r²SCAN gives monoclinic calcium magnesium tantalum nitride (CaMg₃Ta₂N₆) (space group C2/m) a spin-orbit-corrected cohesive energy E_coh of 5.53 eV per atom.
r²SCAN gives Sc2Au6In (space group C2/m) a g(E_F) of 0.31 per eV per atom.
r²SCAN + spin-orbit coupling predicts that hexagonal francium vanadium iodide (FrVI₃) (space group P6₃/mmc) has a local orbital moment on V for spin quantisation along the c axis of 0.020 μ_B and a local orbital moment on V for spin quantisation along the a axis of 0.022 μ_B.
r²SCAN predicts that a dilute Be solute in Ni7PdSi8 (space group P-1) has a solution enthalpy ΔH_sol of beryllium of 0.12 eV, a dissolution energy of beryllium at saturation of 0.62 eV and a V(cell with one Be solute) − V(pristine cell) of -4.7 Å^3.
PBEsol gives Zr2NiP (space group Amm2) a bulk resistivity at room temperature of 55 μΩ·cm.
r²SCAN gives cubic Ga₂Mn₆CN (space group Fm3̄m) an average volume of manganese atoms by Bader partitioning of 11.4 Å^3, an average volume of gallium atoms by Bader partitioning of 17.9 Å^3, an average volume of carbon atoms by Bader partitioning of 10.0 Å^3 and an average volume of nitrogen atoms by Bader partitioning of 9.8 Å^3.
r²SCAN predicts that monoclinic thallium molybdenum oxide (Tl₂MoO₄) (space group C2) has an electron effective mass m* along a direction tilted 15° from the reciprocal axis a* of 1.4 m_e, an effective mass of electrons at an angle of 15° to the crystallographic c axis of 3.8 m_e and an electron effective mass along b of 6.4 m_e.
r²SCAN gives monoclinic ZrO2 (space group P21/c) (no spin) an average volume per atom of 12 Å3/atom. Experiment gives ZrO2 (P21/c) a volume of 11.70 Å³/atom (diffraction).
r²SCAN predicts that the (001) face of tetragonal intermetallic La₂MgPd₄Al₃ (space group P4̄m2) (top layer Pd, then MgAl) has a WF of 4.0 eV.
r²SCAN with HSE06 band edges predicts that aluminum at the titanium position in triclinic hafnium titanium oxide (Hf₃TiO₈) (space group P1̄) has a PL FWHM (300 K, electron capture, initial charge 0) of 0.65 eV.
r²SCAN gives Ag2VO2(AsO4) (space group P-1) a 44 component of the elastic stiffness tensor in Voigt notation of 20.3 GPa, a 55 component of the elastic stiffness tensor in Voigt notation of 14.8 GPa, a 66 component of the elastic stiffness tensor in Voigt notation of 26.3 GPa, a 14 component of the elastic stiffness tensor in Voigt notation of -8.9 GPa, a 15 component of the elastic stiffness tensor in Voigt notation of 7.9 GPa and a 16 component of the elastic stiffness tensor in Voigt notation of -8.9 GPa.
r²SCAN predicts that KSH (space group P21/m) has a ΔE_f of -0.9 eV per atom. In the lab, KSH (R-3m) shows a formation enthalpy of -63.31 kcal/mol.
B3LYP gives trigonal rubidium rhodium telluride (RbRhTe₂) (space group P3̄m1) a calculated bandgap energy of 1.5 eV.
r²SCAN predicts that orthorhombic intermetallic Ca₅LaMg₆ (space group Immm) has an ε_2^inter(0.5 eV) of 75, an ε_2^inter(0.75 eV) of 32, an ε_2^inter(1 eV) of 19, an ε_2^inter(1.25 eV) of 14, an ε_2^inter(1.5 eV) of 13 and an ε_2^inter(2 eV) of 11.
HISS+SOC gives a (100) thin film of CdK₂GeSe₄ (thickness ≈ 8 Å, indices referred to the ordered cell, S substituted for the outermost Se) a calculated bandgap energy of 3.1 eV.
r²SCAN predicts that cubic intermetallic GdYbAg₂ (space group Fm3̄m) has an ε_2^inter(3 eV) of 5.2 and an ε_2^inter(5 eV) of 6.5.
PET-MAD-S 1.6+D3(BJ) (machine-learned potential) predicts that tetragonal Ca₂SeF₂ (space group I4/mmm) has an average volume per atom of 17 Å3/atom.
HSE06 gives tetragonal intermetallic Mg₂GdCu (space group I4/mmm) (cell parameters taken from Mg₂GdAg) a S-wave velocity of the polycrystalline material of 1.412 km/s and a Debye temperature from elastic constants of 168.1 K.
BEEF-vdW gives the (010) face of monoclinic lead copper fluoride (PbCuF₄) (space group C2/m) (11.5-Å-thick slab) a largest local magnetic moment (spin contribution) of 0.693 μ_B.
HSE06+D3(BJ) predicts that trigonal Sn₃ZrS₇Se (space group P3m1) has a B_0 of 43 GPa.
HSE06 predicts that electrons in TmBi2O4I (space group P4/mmm) has an absolute Seebeck coefficient S(T = 900 K) at doping level N = 1e+18 cm⁻³ of -458 μV K⁻¹, an absolute Seebeck coefficient S(T = 900 K) at doping level N = 1e+19 cm⁻³ of -264 μV K⁻¹ and an absolute Seebeck coefficient S(T = 900 K) at doping level N = 1e+20 cm⁻³ of -103 μV K⁻¹.
r²SCAN predicts that orthorhombic lithium samarium germanide (LiSmGe₂) (space group Pnma) has an average volume of lithium atoms by Bader partitioning of 3.5 Å^3, an average volume of samarium atoms by Bader partitioning of 20.4 Å^3 and an average volume of germanium atoms by Bader partitioning of 28.3 Å^3.
Stillinger-Weber (force field) gives rhombohedral cadmium zinc sulfide (Cd₂Zn₅S₇) (space group R3m) an average volume per atom of 21 Å3/atom.
r²SCAN gives ScNi4Ir (space group F-43m) a B_0 of 204 GPa.